Computed values

Compound, Symmetry, System, Functional, Remark, Result, measured
orthorhombic aluminum monoxycarbide, Pmc2₁, -, r2SCAN meta-GGA, -, crystal density 3.07 g/cm³; signed distance to the hull of all other phases (positive above) 74 meV/atom; cohesion energy 5.84 eV/atom, "Al2CO (wurtzite type, P63mc): density 3.09 g/cm³ (X-ray density, x-ray diffraction)"
tetragonal Li₃MgPd₂Si₂, P4̄m2, -, r2SCAN meta-GGA, -, crystal density 4.79 g/cm³; signed distance to the hull of all other phases (positive above) 6 meV/atom; cohesion energy 3.52 eV/atom; electronic density of states at the Fermi level N(E_F) 0.32 per eV per atom, -
beta-silver iodide, P6₃mc, at 2 GPa, GFN1-xTB (tight binding), -, lowest ω_opt(Γ) (< 0 if imaginary) 25.79 cm^-1, -
HfWNbC3, P3m1, -, DFT (PBEsol), without LO-TO splitting, highest optical phonon frequency at Γ 648 cm^-1, -
monoclinic Al₇Ni, C2/m, "Cᵢ[0], 32-atom host supercell", DFT (PBEsol), -, "near-Fermi-level density of states (DOS, window half-width ≈ 0.4 eV) 0.354 states/eV per atom", -
B1 cesium fluoride, -, -, GLLB-SC, -, calculated direct band gap 10.62 eV, -
tetragonal K₅Na₃S₄, P4̄2m, -, HSEsol, -, average volume per atom 26.7 A^3/atom, -
Bi2GeI2, R-3m, -, r2SCAN+rVV10, -, magnetic moment 0.00 μB/atom, -
monoclinic F₁₆Pb₂Sn₄Zr, C2/c, -, HSE06 hybrid DFT, -, calculated direct gap E_g^dir 5.21 eV, -
tetragonal BaCo₂Se₄, I4/m, -, r2SCAN meta-GGA, -, calculated E_gap 0.00 eV, -
monoclinic Ge₂HfSi₂Zr₃, Pm, at the lattice parameters of HfTi₃Si₂Ge₂, DFT (PBEsol), -, "near-Fermi-level density of states (DOS, window half-width ≈ 0.2 eV) 0.195 states/eV per atom", -
CsCl-type AlIr, -, "(001) biaxial strain, ε = -0.5%", DFT (PBE), -, lowest ω_opt(Γ) (< 0 if imaginary) 291.6 cm^-1, -
orthorhombic technetium tribromide, Fddd, -, r2SCAN+rVV10, -, ferromagnetic stabilization energy relative to the lowest competing magnetic order 12 meV per magnetic atom, -
Y2NiAs2, P63/mmc, -, DFT (PBE), -, crystal density 6.16 g/cm³; signed distance to the hull of all other phases (positive above) 8 meV/atom; cohesion energy 5.08 eV/atom; electronic density of states at the Fermi level N(E_F) 0.30 per eV per atom, -
monoclinic MoNb, P2₁/m, -, DFT (PBEsol), -, Voigt-Reuss-Hill Poisson ratio ν_VRH 0.340; longitudinal wave speed c_L in a polycrystal 5.948 km s⁻¹; polycrystalline transverse sound velocity 2.930 km s⁻¹; θ_D from the mean sound velocity 386.3 K, "Nb0.5Mo0.5 (alloy, bcc, Im-3m): Debye temperature 380 K (calorimetric)"
tetragonal MgMn₂O₂P₂Sr₂, I4̄m2, -, r2SCAN meta-GGA, -, formation enthalpy -1.69 eV/atom, -
monoclinic Ba₂BiLaO₆, C2/m, -, HSE06 hybrid DFT, -, electronic contribution to the dielectric constant 4.12; lowest optical phonon frequency 54 cm^-1; maximum vibrational wavenumber 666 cm^-1, -
triclinic LiMg₃Mn₂Te₆, P1, "double counting: fixed, kelvin: 600", PBEsol+DMFT at 600 K with a fixed double counting, -, magnetic-ion contribution to the states at the poorer edge of the DMFT gap (0 if there is no gap or a wide band sets it) 0.0 %, -
trigonal BeHScSi, P3m1, -, r2SCAN+rVV10, -, formation enthalpy -0.55 eV/atom, -
CsBaInBr4, Imma, -, r2SCAN meta-GGA, -, crystal density 3.36 g/cm³; signed distance to the hull of all other phases (positive above) 103 meV/atom; cohesion energy 3.30 eV/atom, -
hexagonal CRuTi₂, P6₃/mmc, -, DFT (PBE), -, "near-Fermi-level density of states (DOS, window half-width ≈ 0.2 eV) 0.692 states/eV per atom", -
orthorhombic IInLi, Cmcm, -, r2SCAN+rVV10, -, crystal density 4.82 g/cm³; cohesion energy 2.73 eV/atom; electronic density of states at the Fermi level N(E_F) 0.19 per eV per atom, -
TlSe-type GaInSe₂, -, -, r2SCAN+rVV10, -, compression modulus 38 GPa, -
Ba4I5Cl3, Pm, -, DFT-LDA, -, average volume per atom 34.7 A^3/atom, -
monoclinic F₁₀LuTlZr, P2₁, -, HSE06 hybrid DFT, -, calculated direct gap E_g^dir 5.45 eV, -
rhombohedral perovskite potassium niobate, -, -, r2SCAN+rVV10, -, average volume per atom 12.9 A^3/atom, KNbO3 (P4mm): volume 12.98 Å³/atom (diffraction)
half-Heusler AlLiSi, -, at 10 GPa, DFT (PBEsol), without LO-TO splitting, highest optical phonon frequency at Γ 440 cm^-1, -
monoclinic lutetium oxyhydroxide, P2₁/m, -, DFT (PBE), -, magnetic moment 0.00 μB/atom, -
orthorhombic MgNb₂O₄, Imm2, -, r2SCAN meta-GGA, -, Debye sound velocity 4.98 km s⁻¹; longitudinal sound velocity along the fastest direction 8.84 km s⁻¹; minimum acoustic velocity v_min over all propagation directions 3.78 km s⁻¹; characteristic acoustic impedance of the polycrystalline material 44.5 MRayl; minimum lattice thermal conductivity at 300 K (Cahill model) 1.43 W/(m·K), -
rhombohedral Al₇Mg₅Sc₈, R3̄m, -, DFT (PBE), -, crystal density 2.74 g/cm³; signed distance to the hull of all other phases (positive above) 18 meV/atom; cohesion energy 3.53 eV/atom; electronic density of states at the Fermi level N(E_F) 0.47 per eV per atom, -
tetragonal Al₇Pd₂Ti, I4/mmm, -, r2SCAN meta-GGA, -, average volume per atom 16.5 A^3/atom, -
hexagonal B₁₀Er₃V₂, P6/mmm, -, DFT (PBE), -, rigidity modulus 206 GPa; Young's modulus of elasticity 464 GPa, -